Simulation summary

[HSE06] cesium uranate (Cs2UO4) (Cmmm): atomic volume = 26.9 Å³ per atom
[r2SCAN+rVV10] Cs2NaCmI6 (Fm-3m): atomic volume = 45.4 Å³ per atom
[SevenNet-l3i5 (machine-learned potential)] ordered Cd0.5Mg0.5S0.5Se0.5 (Pmm2): atomic volume = 26.5 Å³ per atom
[PBEsol] PbSn2ZnTe4 (Pmm2): atomic volume = 29.9 Å³ per atom
[r²SCAN] Cu3(P2O7)2 (P21/c): atomic volume = 12.3 Å³ per atom
[r²SCAN] Rb2PuTa2O7 (I4/mmm): atomic volume = 15.0 Å³ per atom
[r²SCAN] Mg3Co2Ru (P-3m1), no spin: atomic volume = 14.1 Å³ per atom
[r²SCAN] MnPd6Cu (Fm-3m): atomic volume = 14.5 Å³ per atom
[r²SCAN] GaAuBi2 (R3m), at 6 GPa: atomic volume = 28.5 Å³ per atom
[r2SCAN+rVV10] CdInSbTe (R3m): atomic volume = 34.7 Å³ per atom
[PBEsol] alpha-WB (I41/amd), +3% uniaxial strain along [100]: atomic volume = 10.4 Å³ per atom [measured: unstrained WB (I41/amd): volume 10.27 Å³/atom (diffraction)]
[r²SCAN] ScZnGaSn (Pmmm): atomic volume = 18.7 Å³ per atom
[MACE-MPA-0 (machine-learned potential)] Ba2Bi2O7 (C2/m): atomic volume = 22.9 Å³ per atom
[LDA] Sr2MgP2 (Cmc21): atomic volume = 25.5 Å³ per atom
[r²SCAN] Zn2Au2O3 (P2/c): atomic volume = 13.3 Å³ per atom
[optB88-vdW] ZrSc2Ti3Sn3 (Amm2): atomic volume = 21.5 Å³ per atom
[r²SCAN] YScTi2B8 (P6/mmm): atomic volume = 9.7 Å³ per atom
[r²SCAN] palladium silicide (Pd2Si) (P-62m): atomic volume = 14.1 Å³ per atom [measured: volume 13.94 Å³/atom (diffraction)]
[PBEsol] LiAg2TaSe4 (Ima2): atomic volume = 24.5 Å³ per atom
[r2SCAN+SOC] ordered Hf0.5Zr0.5VGe (I4mm): atomic volume = 16.6 Å³ per atom
[PET-OMat-S (machine-learned potential)] CoPt3Al4 (R3): atomic volume = 14.2 Å³ per atom
[optB88-vdW] TaMo7 (I4/mmm): atomic volume = 16.1 Å³ per atom
[PET-OMAD-S (machine-learned potential)] IST (In3SbTe2) (C2/m): atomic volume = 28.4 Å³ per atom
[vdW-DF3-opt2] LaAu2Ge2 (I4/mmm): atomic volume = 20.9 Å³ per atom
[r²SCAN] BiRuSbO6 (P-31c): atomic volume = 13.2 Å³ per atom
[PBEsol] Ca3ScAu4 (P4/mmm), -3% biaxial strain in the (001) plane: atomic volume = 21.2 Å³ per atom
[r²SCAN] Gd3NbO4S3 (Pna21): atomic volume = 16.4 Å³ per atom [measured: volume 16.25 Å³/atom (293 K, diffraction)]
[r²SCAN] La2In3Ge3 (Pmmm): atomic volume = 24.4 Å³ per atom
[r²SCAN] FeB-type zirconium monogermanide: atomic volume = 18.8 Å³ per atom
[r²SCAN] CaLaIn4 (Imm2), -1% uniaxial strain along [100]: atomic volume = 27.8 Å³ per atom
[r2SCAN+U+rVV10] KCu6Cl12 (R-3): atomic volume = 22.3 Å³ per atom
[r²SCAN] Ti2PdSi2 (C2/m): atomic volume = 15.0 Å³ per atom